Formula & Symmetry & System & Method & Remark & Result & measured \\
\hline
orthorhombic GeS & Pnma & sheet, 2 layers & rVV10 & - & cleavage energy E$_{cl}$ 0.53 J m-2 & - \\
Tb2Cu2In & P4/mbm & - & r2SCAN meta-GGA & - & atomic volume 21.1 Å³/atom & - \\
Ruddlesden-Popper Ba2PbO4 & I4/mmm & - & r2SCAN meta-GGA & - & ρ 7.29 g/cm3; energy relative to competing phases -29 meV/atom; E$_{coh}$ per atom 4.82 eV/atom & density = 7.34 g/cm³ (tetragonal) \\
ZrPtSi & F-43m & - & PBEsol, at 300 K with vibrations & - & vibrationally corrected PBEsol equilibrium volume at 300 K 18.77 Å³/atom & ZrPtSi (Pnma): volume = 16.17 Å³/atom (295 K, diffraction) \\
tetragonal SiO$_2$ & #122 & - & r2SCAN meta-GGA & - & electronic contribution to the dielectric constant from r2SCAN 2.13 & SiO2 (amorphous): electronic permittivity = 2.25 \\
triclinic AgIBr & #2 & wavelength: 700, thickness: 10 & r2SCAN meta-GGA & - & b* color value (+ yellow, − blue) 15; C* value in CIELAB colour space 15; flat-surface solar absorptance 57 %; visible light transmittance of a film 10 nm thick 81 %; width of the spectral range with hyperbolic behavior 1.83 eV; difference in reflectivity between polarization directions at a wavelength of 700 nm 55 points & - \\
As$_2$Se$_3$ & - & 2D form & DFT-LDA & - & EA 4.57 eV & - \\
tetragonal ZrTiW$_2$N$_4$ & #119 & - & revPBE & doubtful: it includes the strain energy of another functional's geometry & E$_f$ -0.79 eV/atom & - \\
orthorhombic ScRh$_3$B & #25 & - & r2SCAN meta-GGA & - & atomic volume 13.8 Å³/atom & ScRh3B (Pm-3m): volume = 13.56 Å³/atom (diffraction) \\
rock-salt SrTe & Fm-3m & at 4 GPa & HSE06@PBE & - & calculated direct band gap 3.017 eV & SrTe (Fm-3m) at ambient pressure: smallest direct gap = 3.6 eV (optical spectroscopy) \\
Hg3AsS4Br & P63mc & - & r²SCAN+D4 & - & ρ 6.45 g/cm3; energy relative to competing phases 7 meV/atom & - \\
tetragonal KInO$_2$ & #122 & - & HSE06 hybrid DFT & - & calculated minimum vertical gap between the valence and conduction bands 3.13 eV & - \\